{"formula": "monoclinic CoFeO(AsO₄)", "sg": "C2/c, #15", "xc": "r2SCAN+U", "largest altermagnetic splitting between spin-up and spin-down bands [eV]": 0.49, "avg. altermagnetic splitting ΔE_avg [eV]": 0.070, "energy gain of the most stable altermagnetic configuration over the lowest non-altermagnetic one [meV per magnetic atom]": 16.7}
{"formula": "A15 niobium-tin", "sg": "Pm3̄n, #223", "xc": "DFT (PBE)", "remark": "doubtful: it includes the strain energy of another functional's geometry", "heat of formation [eV atom⁻¹]": -0.18, "experiment": "NbSn0.3333 (alloy, Pm-3n): formation enthalpy = -21.59 kJ/mol (298 K, Knudsen effusion mass spectrometry at high temperature)"}
{"formula": "monoclinic CdVAsO₆", "sg": "Cm, #8", "xc": "r2SCAN+rVV10", "crystallographic density D_x [g/cm³]": 5.21, "energy above the lowest-energy combination of other phases [meV per atom]": 84, "atomisation energy per atom [eV atom⁻¹]": 4.76}
{"formula": "tetragonal nickel palladium silver nitride Ni₂PdAgN", "sg": "P4/mmm, #123", "xc": "r2SCAN meta-GGA", "largest local moment [Bohr magnetons]": 0.57, "μ_0M [T]": 0.26, "modulus of the electron spin polarization P(E_F) [%]": 44, "E(lowest non-FM order) − E(FM) [meV per magnetic atom]": 17.5}
{"formula": "zinc-blende ZnSe", "sg": "F4̄3m, #216", "case": "P = 1 GPa", "xc": "HSE06@PBE", "calculated E_gap [eV]": 2.47, "experiment": "ZnSe (cubic, F-43m) at ambient pressure: band gap = 2.6 eV"}
{"formula": "Ni2B", "sg": "I4/mcm", "xc": "PBEsol+DMFT at 600 K with a fixed double counting, paramagnetic", "energy gap from paramagnetic DMFT [eV]": 0.0, "DMFT quasiparticle mass enhancement m*/m_b": 1.4, "Sommerfeld constant per formula unit calculated within DMFT [mJ/(mol K²)]": 5.6, "largest equal-time local moment along one axis in DMFT [Bohr magnetons]": 1.04, "largest persistent on-site moment along one axis in the paramagnetic DMFT solution [Bohr magnetons]": 0.1, "experiment": "band gap = 0 eV (metallic, no gap)"}
{"formula": "trigonal copper zinc sulfide Cu₅Zn₆S₉", "sg": "P3m1, #156", "xc": "r2SCAN meta-GGA", "magnetization M [μ_B/atom]": 0.00}
{"formula": "trigonal calcium metaniobate", "sg": "P3̄1m, #162", "xc": "HSE06 hybrid DFT", "calculated E_g (direct) [eV]": 5.27, "crystallographic density D_x [g/cm³]": 4.47, "energy above the lowest-energy combination of other phases [meV per atom]": 32, "experiment": "CaNb2O6 (Pbcn): density = 4.76 g/cm³ (from XRD lattice parameters)"}
{"formula": "RbAgTe", "sg": "P4/nmm", "xc": "r2SCAN+rVV10", "crystallographic density D_x [g/cm³]": 5.54, "energy above the lowest-energy combination of other phases [meV per atom]": 30, "atomisation energy per atom [eV atom⁻¹]": 2.88}
{"formula": "3C-silicon carbide", "sg": "F4̄3m, #216", "case": "biaxial ε_∥ = -0.5%, (001) plane", "xc": "GW (G₀W₀@PBE)", "calculated E_gap [eV]": 2.17, "experiment": "unstrained SiC (cubic, F-43m): band gap = 2.39 eV (300 K)"}
{"formula": "rhombohedral Bi₂Sb₂Te₃", "sg": "R3̄m, #166", "case": "temperature: 300, doping: 20", "xc": "a relaxation time of 10 fs in r2SCAN with spin-orbit coupling", "n-type PF_max (300 K, τ = 10 fs) [μW/(cm K²)]": 31.0, "maximum p-type power factor at room temperature (τ = 10 fs) [μW/(cm K²)]": 10.3}
{"formula": "orthorhombic lithium scandium titanium oxide LiScTiO₄", "sg": "Imma, #74", "xc": "r2SCAN meta-GGA", "crystallographic density D_x [g/cm³]": 3.44, "energy above the lowest-energy combination of other phases [meV per atom]": 46, "atomisation energy per atom [eV atom⁻¹]": 6.36}
{"formula": "rhombohedral AlBNAs", "sg": "R3m, #160", "case": "P = 6 GPa", "xc": "DFT (PBEsol)", "ΔV/V [%]": -3.559}
{"formula": "A15 V₃Co", "xc": "DFT (PBEsol)", "ν_VRH": 0.281, "longitudinal sound velocity v_l (polycrystalline) [km/s]": 7.318, "polycrystalline transverse sound velocity [km/s]": 4.036, "elastic Debye temperature θ_D [K]": 583.4}
{"formula": "GaP grown at 600 °C (anion share 0.7) with Be at a doping level of 10^18 cm⁻³", "xc": "HSE (33% exact exchange) defect energies in mass action", "log10 of the p-type carrier density in 1/cm³": 17.91, "log₁₀ of the solubility C_sol in cm⁻³": 17.48, "supersaturation expressed as a chemical potential difference [eV]": 0.178}
{"formula": "trigonal lead zinc fluoride Pb₂ZnF₆", "sg": "P3̄m1, #164", "xc": "PBE0", "magnetization M [μ_B/atom]": 0.00}
{"formula": "cubic Ag-Cu-Al compound AgCuAl", "sg": "F4̄3m, #216", "xc": "DFT (PBEsol)", "elastic stiffness c44 [GPa]": 7.50, "ν_VRH": 0.457, "longitudinal sound velocity v_l (polycrystalline) [km/s]": 4.106}
{"formula": "BP2", "sg": "Cmc21", "xc": "r2SCAN+rVV10", "mean atomic volume [Å³/atom]": 14.4}
{"formula": "tetragonal cesium mercury chloride CsHg₂Cl₃", "sg": "P4/mmm, #123", "xc": "HSE06 hybrid DFT", "calculated E_g (direct) [eV]": 2.23, "crystallographic density D_x [g/cm³]": 4.77, "energy above the lowest-energy combination of other phases [meV per atom]": 89}
{"formula": "orthorhombic potassium gold sulfide K₂Au₄S₃", "sg": "Pmmn, #59", "xc": "HSE06 hybrid DFT", "calculated E_g (direct) [eV]": 2.36}
{"formula": "ZnO", "sg": "F-43m", "case": "-0.75% biaxial strain in the (001) plane", "xc": "HSE06@PBE", "calculated E_gap [eV]": 2.44, "experiment": "unstrained ZnO (zinc blende, F-43m): band gap = 3.27 eV"}
{"formula": "rhombohedral yttrium iron telluride Y₂FeTe₄", "sg": "R3̄m, #166", "xc": "r2SCAN meta-GGA", "mean atomic volume [Å³/atom]": 31.9}
{"formula": "cubic CsGeBr3", "sg": "Pm-3m", "xc": "DFT-LDA", "mean atomic volume [Å³/atom]": 31.5}
{"formula": "orthorhombic cesium gold chloride Cs₂AuCl₆", "sg": "Cmmm, #65", "xc": "r2SCAN meta-GGA", "ω_p,max/ω_p,mid (r2SCAN)": 12.0}